DFT results

- BaGaGeH (space group P3m1): LDA V/N 20 Å³ per atom
- Y<sub>3</sub>Mg<sub>2</sub>Al (space group P-3m1): PBEsol formation energy -0.2 eV/atom
- LiAcH<sub>3</sub> (space group Pm-3m): r2SCAN V/N 12 Å³ per atom
- halite (sodium chloride), under 6 GPa pressure: PET-MAD-S 1.6 (machine-learned potential) V/N 19 Å³ per atom; vs observed: NaCl (Fm-3m) at ambient pressure: volume = 22.43 Å³/atom (diffraction)
- sodium hydrogen selenide (space group P3<sub>1</sub>12): r2SCAN D<sub>calc</sub> 2.60 g/cm³, energy above the convex hull of competing phases 8 meV/atom, atomization energy per atom 2.68 eV/atom
- NaCl-type scandium antimonide: PBE V/N 25 Å³ per atom; vs observed: volume = 25.14 Å³/atom (diffraction)
- MgZnSe2 (space group R3m): PBE average electron effective mass 0.13 m₀
- half-Heusler VCoGe: r2SCAN net magnetization 0.0 μ_B/atom
- CoMnF<sub>4</sub> (space group I4<sub>1</sub>md): a study of an altermagnet's splitting in HSE06 (with r2SCAN+U's k-mesh correction) (remark: from a coarse k-mesh) average altermagnetic spin splitting (HSE06) 0.037 eV
- InGa3Se4 (space group Cm), +0.8% biaxial strain in the (100) plane: optB88-vdW orientationally averaged effective hole mass (harmonic average) 0.160 m₀
- NaAlS<sub>2</sub> (space group I4/mcm): PBEsol V/N 19 Å³ per atom
- SrV2B6 (space group Immm): r2SCAN D<sub>calc</sub> 4.70 g/cm³, energy above the convex hull of competing phases 111 meV/atom, atomization energy per atom 5.94 eV/atom, DOS(E<sub>F</sub>) 0.36 per eV per atom